First-principles data

At the GW (G0W0@r2SCAN) level, B-type yttrium(III) oxide shows a theoretical direct band gap of 6.46 eV, a quasiparticle weight at the valence band maximum of 0.77, a quasiparticle weight at the conduction band minimum of 0.83, a theoretical E$_{gap}$ with SO coupling of 6.24 eV and a theoretical smallest same-k valence-to-conduction gap with SOC of 6.46 eV. In the lab, Y2O3 (Ia-3) shows a band gap of 5.6 eV (approximate value). At the HSE06 level, SrCoSbO5 in C2/c shows a theoretical direct band gap of 3.14 eV and a theoretical E$_{gap}$ with SO coupling of 3.06 eV. At the HSE06 level, Ba$_2$V$_3$F$_{12}$ in P-1, #2 shows a theoretical direct band gap of 0.56 eV. At the HSE06 level, Mg$_5$Sb$_4$O$_{15}$ in P1, #1 shows a theoretical direct band gap of 2.94 eV. At the HSE06 level, a random alloy of Ti0.487Zr0.513S2 in P-3m1 shows a theoretical direct band gap of 1.67 eV and a theoretical band gap bowing parameter of 0.27 eV. According to HSE06, MnSn(OH)$_6$ in R-3, #148 has a theoretical direct band gap of 3.33 eV. At the HSE06 level, CdPtO$_2$(OH)$_2$ in C2/m, #12 shows a theoretical direct band gap of 3.57 eV. At the HSE06 level, Na$_2$TlHgF$_8$ in P-1, #2 shows a theoretical direct band gap of 2.27 eV and a theoretical E$_{gap}$ with SO coupling of 2.21 eV. According to HSE06, NaInBr$_3$ in R3, #146 has a theoretical direct band gap of 2.70 eV and a theoretical E$_{gap}$ with SO coupling of 2.48 eV. At the HSE06 level, CsNiThSe3 in P-1 shows a theoretical direct band gap of 1.83 eV and a theoretical E$_{gap}$ with SO coupling of 1.83 eV. At the r2SCAN+rVV10 level, RbYNb$_6$Cl$_{18}$ in R3, #146 shows a theoretical direct band gap of 1.21 eV. According to HSE06, Pb$_2$Mo(PO$_4$)(P$_2$O$_7$) in P2$_1$/c, #14 has a theoretical direct band gap of 4.00 eV. According to HSE06, Li$_2$Mn$_3$GaO$_8$ in C2/m, #12 has a theoretical direct band gap of 2.63 eV. At the HSE06 level, Y$_6$RuI$_{10}$ in P-1, #2 shows a theoretical direct band gap of 0.75 eV, a theoretical E$_{gap}$ with SO coupling of 0.68 eV and a theoretical smallest same-k valence-to-conduction gap with SOC of 0.74 eV. According to HSE06, Li$_8$SiO$_6$ (octalithium silicate) in P6$_3$cm, #185 has a theoretical direct band gap of 6.46 eV and a theoretical E$_{gap}$ with SO coupling of 6.45 eV. According to r²SCAN, Cu2ZnGeSe2S2 in Fmm2 has a theoretical direct band gap of 0.40 eV. Measurements on Cu2ZnGeSe2S2 (alloy, I-4) find a band gap of 1.69 eV (film, external quantum efficiency edge). At the HSE06 level, C$_8$H$_6$ClNO$_4$ in P-1, #2 shows a theoretical direct band gap of 4.08 eV and a theoretical E$_{gap}$ with SO coupling of 3.99 eV. At the HSE06 level, C$_{30}$H$_{30}$N$_4$O$_8$ in P-1, #2 shows a theoretical direct band gap of 2.49 eV and a theoretical E$_{gap}$ with SO coupling of 2.49 eV. At the HISS level, BiTeCl (bismuth tellurium chloride) in P6$_3$mc, #186 (on the r2SCAN+rVV10 structure) shows a theoretical direct band gap of 2.05 eV. In experiments on it, the band gap is 0.77 eV (an absorption edge that doping may raise slightly, at 5 K, by infrared transmission, on thin flakes). At the HSE06 level, KBaCrS$_4$ in P2$_1$/m, #11 shows a theoretical direct band gap of 0.92 eV. According to r²SCAN, CaPbZn$_2$F$_8$ in I-4, #82 has a theoretical direct band gap of 5.45 eV and a theoretical E$_{gap}$ with SO coupling of 5.09 eV. At the r2SCAN+rVV10 level, Rb$_2$KAmCl$_6$ in R-3m, #166 shows a theoretical direct band gap of 0.70 eV and a theoretical E$_{gap}$ with SO coupling of 0.46 eV. According to HSE06, ScCrBr$_6$ in P-31c, #163 has a theoretical direct band gap of 3.30 eV. According to r²SCAN, Ba$_2$Ti$_3$O$_8$ in C2/m, #12 has a theoretical direct band gap of 3.12 eV.